Calculated properties

Formula; Space group; Case; Theory; Remark; Result; experiment
TbPtSb; F-43m; -; DFT-r2SCAN; -; magnetic moment 2.00 μB/atom; -
Pb(111)/baddeleyite-structured HfO₂(111) interface; -; -; r2SCAN+rVV10; -; spacing 2.57 Å; -
AlSiTe3; R-3; -; HSE06+D3; -; volume 26.7 Å³/atom; -
TlGeS2; Pnma; -; r2SCAN and r2SCAN+rVV10; -; highest polar longitudinal frequency 433 cm-1; -
Zn₆NiIrBa₂; R3̄m, no. 166; +2% axial strain in the [11̄00] direction; DFT-r2SCAN; -; "density of states within about 0.2 eV of the Fermi level 0.284 states/eV per atom; energy relative to the unstrained cell 1.165 meV/atom; uniaxial stress, positive in tension 0.865 GPa"; -
PrLiO₂; P2₁/c, no. 14; Pr_Li center, in the growth regime where the defect forms most readily; r2SCAN with HSE06 band edges; further charges may be stable; formation energy with Fermi level in mid gap 0.04 eV; -
amorphous Si₀.₇₂Al₀.₂₈O₀.₇₃N₀.₇₆; -; -; r2SCAN+rVV10; a learned potential made the glass; density 2.89 g/cm³; -
MnPS₃; P2₁/c, no. 14; -; DFT-r2SCAN; -; "Neel temperature 126 K; mean field temperature 177 K; Curie Weiss temperature -189 K; magnon bandwidth 19 meV; fastest magnon speed 9.9 km/s; slowest magnon speed 6.8 km/s"; "MnPS3 (C2/m): Curie-Weiss temperature -217 K, highest magnon energy 11.55 meV (at 1.8 K, by inelastic neutron scattering, on a single crystal); MnPS3 (monoclinic, C2/m): Néel temperature 78.6 K"